Computed values

At the r2SCAN+rVV10 level, the (12-1) surface of PN9S (space group P21/c) shows a surface energy of 0.12 J/m².

According to HSEsol, orthopyroxene MnGeO3 has a lattice constant a of 5.434 Å, a lattice constant b of 19.149 Å and a lattice constant c of 9.202 Å. Measurements on it find a = 5.437, b = 19.245, c = 9.228 Å (diffraction, on the paper's own axes).

According to MACE-MPA-0 (machine-learned potential), SnNiCo (space group No. 189) has a bulk modulus of 140 GPa.

According to DFT (r2SCAN), a B substitutional on C next to a Sc substitutional on Si (BC–ScSi) in 4H-SiC (remark: B_C–Sc_Si can rearrange into a lower defect) has a transition level above valence band (0/-1) of 0.91 eV and a transition level above valence band (-1/-2) of 2.04 eV.

At the r2SCAN+rVV10 level, CaTlTeI (space group No. 160) shows an energy above hull of 34 meV/atom, a cohesive energy of 3.42 eV/atom, a density of 5.57 g/cm³ and a formation energy with spin-orbit coupling of -1.252 eV/atom.

According to band alignment in G0W0 (on r2SCAN's bands), the (11-20) surface of BaMg2P2 (space group P-3m1) (atoms: as cut) has a surface ionisation energy by G0W0 of 4.99 eV and a surface electron affinity by G0W0 of 2.85 eV.

At the DFT (r2SCAN) level, TaTi2BiO8 (space group No. 12) shows a shear modulus of 63.8 GPa, a Young's modulus of 158 GPa, a Poisson ratio of 0.24, a density of 6.64 g/cm³, a hydrostatic bulk modulus of 74.7 GPa and a universal anisotropy index of 3.1.

At the r2SCAN with HSE06 band edges level, Si (110) contacted by Lu3Si5, with segregated Li (remark: this method failed its lab check) shows an electron barrier of 0.29 eV and a hole barrier of 0.83 eV.